Calculated properties

Crystal, Symmetry, System, experimental value, Theory, Remark, Highest optical phonon frequency at Γ [cm-1]
AlFBrI, "R3m, no. 160", on the lattice of ScFBrI, -, HSE06+D3, without LO-TO splitting, 374
NbRh2Hg, I4/mmm, -, -, PBEsol, without LO-TO splitting, 189
CrGa2S4, "P-3m1, no. 164", -0.75% biaxial strain in the (0001) plane, -, rVV10, without LO-TO splitting, 335
Y2O2BrI, P4mm, +6.75% shear strain between [110] and [001], -, MACE-MPA-0+D3(BJ) (machine-learned potential), doubtful: it relaxed to a cell whose proportions differ from the given one's by over 8%; without LO-TO splitting, 506
MgLu2Zn, "P4/mmm, no. 123", on the lattice of MgLa2Zn, -, HSE06, without LO-TO splitting, 158
PbSc2RuO6, "R3, no. 146", "+2% biaxial strain in the (0001) plane, other dimensions held", -, PBEsol, without LO-TO splitting, 588
MgMn2O4, I41/a, -, -, r2SCAN+U, without LO-TO splitting, 651
CdGe4Se5, "I4/mmm, no. 139", -, -, r2SCAN, without LO-TO splitting, 172
Cu9In4, "P-43m, no. 215", -, -, PBEsol, without LO-TO splitting, 233
C40 niobium disilicide, -, -, -, r2SCAN, without LO-TO splitting, 397
CaFe2Al3, "P4/mmm, no. 123", -, -, SevenNet-0 (machine-learned potential), without LO-TO splitting, 275
B1 strontia, -, -, highest zone-centre phonon 224.2 cm⁻¹ (TO mode), r2SCAN, without LO-TO splitting, 217
As2SO6, "C2/c, no. 15", -, -, r2SCAN, without LO-TO splitting, 1270
I2O5, P21/c, -, highest zone-centre phonon 834 cm⁻¹ (Raman spectroscopy), r2SCAN, without LO-TO splitting, 845
In5NP3As, "Imm2, no. 44", -2% uniaxial strain along [100], -, r2SCAN, without LO-TO splitting, 412
AuCu I, -, -, -, EAM (force field), without LO-TO splitting, 196
ZrSn2S2Se4, "P-3m1, no. 164", -, -, rVV10, without LO-TO splitting, 300
ScAg3As2O8, "C2/m, no. 12", at 2 GPa, -, HSE06, without LO-TO splitting, 886
OsSbTe, "P2_1/c, no. 14", -, -, r2SCAN, without LO-TO splitting, 235
KBeP3O9, "P2_12_12_1, no. 19", -, -, r2SCAN, without LO-TO splitting, 1373
KRbLaYTe4, "P2/m, no. 10", -1.6% biaxial strain in the (001) plane, -, SOGGA, without LO-TO splitting, 171
TiIr2Al, "Fm-3m, no. 225", on the lattice of TiCo2Al, -, PBEsol, without LO-TO splitting, 421
HfMoGa, "I4mm, no. 107", -, -, PBEsol, without LO-TO splitting, 205
In4P2AsSb, P3m1, "-3% biaxial strain in the (0001) plane, other dimensions held", -, vdW-DF2, without LO-TO splitting, 287